formula  space group  system  functional  result  measured
Cd2STe  P3m1  -  PBEsol  C44 11.79 GPa; polycrystalline Poisson's ratio ν (Hill average) 0.369; speed of sound (longitudinal, polycrystalline) 3.509 km/s; aggregate shear-wave velocity V_S 1.601 km/s; Debye temperature Θ_D from the average sound velocity 174.2 K  -
Pa3Te  Pm-3m, no. 221  -  r²SCAN  average volume per atom 23.9 Å3/atom  -
AlSeI  P3m1  -  a learned potential, which relaxed it where DFT didn't  MLIP-optimized volume 29.54 Å3/atom; MLIP formation energy of the MLIP-relaxed structure -0.913 eV/atom; distance to the convex hull for the structure optimised solely with a machine-learnt potential 58 meV atom⁻¹  -
GeBrF  Pnma  -  r²SCAN+rVV10  density 4.23 g/cc; signed distance to the hull of all other phases (positive above) 47 meV atom⁻¹; cohesive energy 3.49 eV/atom  -
BaZnSiO4 (barium zinc orthosilicate)  Cc, no. 9  -  PBE  density 4.54 g/cc; signed distance to the hull of all other phases (positive above) 11 meV atom⁻¹; cohesive energy 5.41 eV/atom  -
GdPaIr4  F-43m, no. 216  -  r²SCAN  density 17.84 g/cc; signed distance to the hull of all other phases (positive above) 69 meV atom⁻¹; cohesive energy 7.29 eV/atom; DOS at E_F 1.14 per eV per atom  -
ordered W0.5Mo0.5Se1.75Te0.25  Pm, no. 6  atomically thin sheet, 2 ML  MACE-MPA-0+D3(BJ) (machine-learned potential)  cleavage energy E_cl 0.51 J/m²  -
MgCo7  Im-3m, no. 229  double counting: fixed, kelvin: 600  PBEsol+DMFT at 600 K with a fixed double counting  magnetic-ion share of the DMFT DOS at the gap edge where that share is smaller (0 if gapless or if a wide band sets the gap) 0.0 %; average long-lived magnetic moment of the Co atoms from DMFT 1.1 μB  -
c-boron arsenide  -  -3% equibiaxial strain in (001)  GFN1-xTB (tight binding)  average volume per atom 12.5 Å3/atom  unstrained BAs (F-43m): volume = 13.63 Å³/atom (diffraction)
AlF3 (aluminum fluoride)  P213, no. 198  -  r²SCAN  theoretical direct band gap 8.58 eV  AlF3 (R-3c): band gap = 11.0 eV (approximate value)
K2Mo3S3  P-6m2  -  r²SCAN+rVV10  density 4.37 g/cc; signed distance to the hull of all other phases (positive above) 82 meV atom⁻¹; cohesive energy 4.49 eV/atom; DOS at E_F 0.42 per eV per atom  -
NaAg2PO4  I-42m  -  HSE06  formation enthalpy -1.50 eV/atom  -